Mn7Pd9 in No. 139 by r2SCAN => vibrational entropy S_vib at T = 50 K 45 J/(mol K), vibrational entropy S_vib at T = 100 K 178 J/(mol K), vibrational entropy S_vib at T = 200 K 397 J/(mol K), vibrational entropy S_vib at T = 298 K 546 J/(mol K), vibrational entropy S_vib at T = 600 K 816 J/(mol K), vibrational entropy S_vib at T = 1000 K 1019 J/(mol K)
CeScO3 in Pnma by r²SCAN+U => vibrational entropy S_vib at T = 50 K 7.5 J/(mol K), vibrational entropy S_vib at T = 100 K 27.5 J/(mol K), vibrational entropy S_vib at T = 200 K 71.5 J/(mol K), vibrational entropy S_vib at T = 298 K 108.5 J/(mol K), vibrational entropy S_vib at T = 600 K 186.0 J/(mol K), vibrational entropy S_vib at T = 1000 K 247.5 J/(mol K)
TiRu7O16 in No. 71 by r2SCAN => vibrational entropy S_vib at T = 50 K 14 J/(mol K), vibrational entropy S_vib at T = 100 K 72 J/(mol K), vibrational entropy S_vib at T = 200 K 233 J/(mol K), vibrational entropy S_vib at T = 298 K 386 J/(mol K), vibrational entropy S_vib at T = 600 K 739 J/(mol K), vibrational entropy S_vib at T = 1000 K 1030 J/(mol K)
C4H4CuN4O6 in Pmna by r²SCAN+rVV10 => vibrational entropy S_vib at T = 50 K 36 J/(mol K), vibrational entropy S_vib at T = 100 K 97 J/(mol K), vibrational entropy S_vib at T = 200 K 198 J/(mol K), vibrational entropy S_vib at T = 298 K 277 J/(mol K), vibrational entropy S_vib at T = 600 K 471 J/(mol K), vibrational entropy S_vib at T = 1000 K 661 J/(mol K)
Ag3PSe4 in No. 31 by r2SCAN => vibrational entropy S_vib at T = 50 K 77.6 J/(mol K), vibrational entropy S_vib at T = 100 K 161.6 J/(mol K), vibrational entropy S_vib at T = 200 K 273.6 J/(mol K), vibrational entropy S_vib at T = 298 K 347.2 J/(mol K), vibrational entropy S_vib at T = 600 K 482.4 J/(mol K), vibrational entropy S_vib at T = 1000 K 583.2 J/(mol K)
Na2NiF5 in No. 15 by r²SCAN+U => vibrational entropy S_vib at T = 50 K 16.8 J/(mol K), vibrational entropy S_vib at T = 100 K 53.6 J/(mol K), vibrational entropy S_vib at T = 200 K 132.0 J/(mol K), vibrational entropy S_vib at T = 298 K 194.4 J/(mol K), vibrational entropy S_vib at T = 600 K 320.8 J/(mol K), vibrational entropy S_vib at T = 1000 K 420.0 J/(mol K)
LaSbO4 in No. 15 by r2SCAN => vibrational entropy S_vib at T = 50 K 7.8 J/(mol K), vibrational entropy S_vib at T = 100 K 30.0 J/(mol K), vibrational entropy S_vib at T = 200 K 79.2 J/(mol K), vibrational entropy S_vib at T = 298 K 121.2 J/(mol K), vibrational entropy S_vib at T = 600 K 211.8 J/(mol K), vibrational entropy S_vib at T = 1000 K 284.4 J/(mol K)
HP-(VO)2P2O7 by r²SCAN+U => vibrational entropy S_vib at T = 50 K 8 J/(mol K), vibrational entropy S_vib at T = 100 K 38 J/(mol K), vibrational entropy S_vib at T = 200 K 117 J/(mol K), vibrational entropy S_vib at T = 298 K 190 J/(mol K), vibrational entropy S_vib at T = 600 K 361 J/(mol K), vibrational entropy S_vib at T = 1000 K 512 J/(mol K)
CuGaBrCl3 in No. 1 by r²SCAN+rVV10 => vibrational entropy S_vib at T = 50 K 42.6 J/(mol K), vibrational entropy S_vib at T = 100 K 97.2 J/(mol K), vibrational entropy S_vib at T = 200 K 177.6 J/(mol K), vibrational entropy S_vib at T = 298 K 231.6 J/(mol K), vibrational entropy S_vib at T = 600 K 332.4 J/(mol K), vibrational entropy S_vib at T = 1000 K 408.0 J/(mol K)
CaMn2PN in No. 63 by r2SCAN => vibrational entropy S_vib at T = 50 K 4.5 J/(mol K), vibrational entropy S_vib at T = 100 K 26.0 J/(mol K), vibrational entropy S_vib at T = 200 K 76.0 J/(mol K), vibrational entropy S_vib at T = 298 K 116.0 J/(mol K), vibrational entropy S_vib at T = 600 K 195.5 J/(mol K), vibrational entropy S_vib at T = 1000 K 257.5 J/(mol K)
TiNiGe in No. 62 by r2SCAN => vibrational entropy S_vib at T = 50 K 3.9 J/(mol K), vibrational entropy S_vib at T = 100 K 20.1 J/(mol K), vibrational entropy S_vib at T = 200 K 54.9 J/(mol K), vibrational entropy S_vib at T = 298 K 81.0 J/(mol K), vibrational entropy S_vib at T = 600 K 130.5 J/(mol K), vibrational entropy S_vib at T = 1000 K 168.3 J/(mol K)
C9H14AgN5S3 in No. 176 by r²SCAN+rVV10 => vibrational entropy S_vib at T = 50 K 61 J/(mol K), vibrational entropy S_vib at T = 100 K 154 J/(mol K), vibrational entropy S_vib at T = 200 K 301 J/(mol K), vibrational entropy S_vib at T = 298 K 416 J/(mol K), vibrational entropy S_vib at T = 600 K 701 J/(mol K), vibrational entropy S_vib at T = 1000 K 986 J/(mol K)
Al2SiO4F2 in Pnma by r2SCAN => vibrational entropy S_vib at T = 50 K 1.8 J/(mol K), vibrational entropy S_vib at T = 100 K 13.5 J/(mol K), vibrational entropy S_vib at T = 200 K 57.6 J/(mol K), vibrational entropy S_vib at T = 298 K 105.3 J/(mol K), vibrational entropy S_vib at T = 600 K 226.8 J/(mol K), vibrational entropy S_vib at T = 1000 K 331.2 J/(mol K); vs experiment: standard entropy 105.4 J/(mol K) (topaz, 298.15 K, adiabatic calorimetry)
MgGa2Te2Se2 in No. 1 by r²SCAN+rVV10 => vibrational entropy S_vib at T = 50 K 42.0 J/(mol K), vibrational entropy S_vib at T = 100 K 104.3 J/(mol K), vibrational entropy S_vib at T = 200 K 200.2 J/(mol K), vibrational entropy S_vib at T = 298 K 263.9 J/(mol K), vibrational entropy S_vib at T = 600 K 382.2 J/(mol K), vibrational entropy S_vib at T = 1000 K 471.1 J/(mol K)
LaZnInS3 in No. 62 by r2SCAN => vibrational entropy S_vib at T = 50 K 37.2 J/(mol K), vibrational entropy S_vib at T = 100 K 91.8 J/(mol K), vibrational entropy S_vib at T = 200 K 174.0 J/(mol K), vibrational entropy S_vib at T = 298 K 229.2 J/(mol K), vibrational entropy S_vib at T = 600 K 330.6 J/(mol K), vibrational entropy S_vib at T = 1000 K 406.2 J/(mol K)
CoAuO2 in No. 166 by r²SCAN+U => vibrational entropy S_vib at T = 50 K 6.4 J/(mol K), vibrational entropy S_vib at T = 100 K 20.4 J/(mol K), vibrational entropy S_vib at T = 200 K 49.2 J/(mol K), vibrational entropy S_vib at T = 298 K 74.8 J/(mol K), vibrational entropy S_vib at T = 600 K 133.6 J/(mol K), vibrational entropy S_vib at T = 1000 K 181.6 J/(mol K)
ilmenite CdTiO3 in No. 148 by r2SCAN => vibrational entropy S_vib at T = 50 K 7.0 J/(mol K), vibrational entropy S_vib at T = 100 K 25.5 J/(mol K), vibrational entropy S_vib at T = 200 K 66.5 J/(mol K), vibrational entropy S_vib at T = 298 K 101.5 J/(mol K), vibrational entropy S_vib at T = 600 K 177.0 J/(mol K), vibrational entropy S_vib at T = 1000 K 238.0 J/(mol K); vs experiment: standard entropy 104.6 J/(mol K) (hexagonal, 298 K)
wurtzite CoO in No. 186 by r²SCAN+U => vibrational entropy S_vib at T = 50 K 3.4 J/(mol K), vibrational entropy S_vib at T = 100 K 12.0 J/(mol K), vibrational entropy S_vib at T = 200 K 29.2 J/(mol K), vibrational entropy S_vib at T = 298 K 43.6 J/(mol K), vibrational entropy S_vib at T = 600 K 74.2 J/(mol K), vibrational entropy S_vib at T = 1000 K 98.8 J/(mol K); vs experiment: CoO (Fm-3m): standard entropy 53 J/(mol K) (298 K)
CdZn4Se5 in No. 160 by r2SCAN => vibrational entropy S_vib at T = 50 K 55 J/(mol K), vibrational entropy S_vib at T = 100 K 144 J/(mol K), vibrational entropy S_vib at T = 200 K 284 J/(mol K), vibrational entropy S_vib at T = 298 K 377 J/(mol K), vibrational entropy S_vib at T = 600 K 546 J/(mol K), vibrational entropy S_vib at T = 1000 K 673 J/(mol K)
VSiO3 in No. 15 by r²SCAN+U => vibrational entropy S_vib at T = 50 K 2.0 J/(mol K), vibrational entropy S_vib at T = 100 K 11.5 J/(mol K), vibrational entropy S_vib at T = 200 K 40.5 J/(mol K), vibrational entropy S_vib at T = 298 K 69.0 J/(mol K), vibrational entropy S_vib at T = 600 K 137.0 J/(mol K), vibrational entropy S_vib at T = 1000 K 195.5 J/(mol K)
CrSiAsO in No. 26 by r2SCAN => vibrational entropy S_vib at T = 50 K 6.4 J/(mol K), vibrational entropy S_vib at T = 100 K 25.6 J/(mol K), vibrational entropy S_vib at T = 200 K 64.4 J/(mol K), vibrational entropy S_vib at T = 298 K 94.8 J/(mol K), vibrational entropy S_vib at T = 600 K 156.8 J/(mol K), vibrational entropy S_vib at T = 1000 K 206.0 J/(mol K)
RuAsTe in P21/c by r2SCAN => vibrational entropy S_vib at T = 50 K 5.7 J/(mol K), vibrational entropy S_vib at T = 100 K 25.8 J/(mol K), vibrational entropy S_vib at T = 200 K 63.9 J/(mol K), vibrational entropy S_vib at T = 298 K 90.9 J/(mol K), vibrational entropy S_vib at T = 600 K 141.3 J/(mol K), vibrational entropy S_vib at T = 1000 K 179.1 J/(mol K)
Na2PtTeO6 in No. 163 by r2SCAN => vibrational entropy S_vib at T = 50 K 12 J/(mol K), vibrational entropy S_vib at T = 100 K 45 J/(mol K), vibrational entropy S_vib at T = 200 K 121 J/(mol K), vibrational entropy S_vib at T = 298 K 188 J/(mol K), vibrational entropy S_vib at T = 600 K 336 J/(mol K), vibrational entropy S_vib at T = 1000 K 457 J/(mol K)
BaLaZnNbO6 in P1 by r2SCAN => vibrational entropy S_vib at T = 50 K 21 J/(mol K), vibrational entropy S_vib at T = 100 K 70 J/(mol K), vibrational entropy S_vib at T = 200 K 166 J/(mol K), vibrational entropy S_vib at T = 298 K 242 J/(mol K), vibrational entropy S_vib at T = 600 K 398 J/(mol K), vibrational entropy S_vib at T = 1000 K 521 J/(mol K)
olivine-type NaGdGeO4 by r2SCAN => vibrational entropy S_vib at T = 50 K 11.2 J/(mol K), vibrational entropy S_vib at T = 100 K 41.3 J/(mol K), vibrational entropy S_vib at T = 200 K 102.9 J/(mol K), vibrational entropy S_vib at T = 298 K 152.6 J/(mol K), vibrational entropy S_vib at T = 600 K 258.3 J/(mol K), vibrational entropy S_vib at T = 1000 K 343.7 J/(mol K)
CoNb2S6 in No. 2 by r²SCAN+rVV10 => vibrational entropy S_vib at T = 50 K 17.1 J/(mol K), vibrational entropy S_vib at T = 100 K 58.5 J/(mol K), vibrational entropy S_vib at T = 200 K 151.2 J/(mol K), vibrational entropy S_vib at T = 298 K 224.1 J/(mol K), vibrational entropy S_vib at T = 600 K 369.9 J/(mol K), vibrational entropy S_vib at T = 1000 K 482.4 J/(mol K)
Gd5O4(SeO3)2Br3 in No. 12 by r2SCAN => vibrational entropy S_vib at T = 50 K 70 J/(mol K), vibrational entropy S_vib at T = 100 K 194 J/(mol K), vibrational entropy S_vib at T = 200 K 400 J/(mol K), vibrational entropy S_vib at T = 298 K 554 J/(mol K), vibrational entropy S_vib at T = 600 K 868 J/(mol K), vibrational entropy S_vib at T = 1000 K 1114 J/(mol K)
Cs3CdBr5 in No. 140 by r²SCAN+rVV10 => vibrational entropy S_vib at T = 50 K 137.7 J/(mol K), vibrational entropy S_vib at T = 100 K 262.8 J/(mol K), vibrational entropy S_vib at T = 200 K 407.7 J/(mol K), vibrational entropy S_vib at T = 298 K 495.9 J/(mol K), vibrational entropy S_vib at T = 600 K 651.6 J/(mol K), vibrational entropy S_vib at T = 1000 K 765.9 J/(mol K)
Sc6Ni7Al16 in No. 225 by r2SCAN => vibrational entropy S_vib at T = 50 K 32 J/(mol K), vibrational entropy S_vib at T = 100 K 165 J/(mol K), vibrational entropy S_vib at T = 200 K 476 J/(mol K), vibrational entropy S_vib at T = 298 K 716 J/(mol K), vibrational entropy S_vib at T = 600 K 1192 J/(mol K), vibrational entropy S_vib at T = 1000 K 1554 J/(mol K)
InSiTe3 in P-31m by r²SCAN+rVV10 => vibrational entropy S_vib at T = 50 K 38.5 J/(mol K), vibrational entropy S_vib at T = 100 K 91.0 J/(mol K), vibrational entropy S_vib at T = 200 K 161.0 J/(mol K), vibrational entropy S_vib at T = 298 K 207.0 J/(mol K), vibrational entropy S_vib at T = 600 K 291.0 J/(mol K), vibrational entropy S_vib at T = 1000 K 354.0 J/(mol K)
Sr5As2P6 in C2/m by r²SCAN+rVV10 => vibrational entropy S_vib at T = 50 K 46 J/(mol K), vibrational entropy S_vib at T = 100 K 143 J/(mol K), vibrational entropy S_vib at T = 200 K 306 J/(mol K), vibrational entropy S_vib at T = 298 K 419 J/(mol K), vibrational entropy S_vib at T = 600 K 636 J/(mol K), vibrational entropy S_vib at T = 1000 K 798 J/(mol K)
Sr5Al9 in No. 166 by r2SCAN => vibrational entropy S_vib at T = 50 K 42 J/(mol K), vibrational entropy S_vib at T = 100 K 150 J/(mol K), vibrational entropy S_vib at T = 200 K 335 J/(mol K), vibrational entropy S_vib at T = 298 K 462 J/(mol K), vibrational entropy S_vib at T = 600 K 697 J/(mol K), vibrational entropy S_vib at T = 1000 K 874 J/(mol K)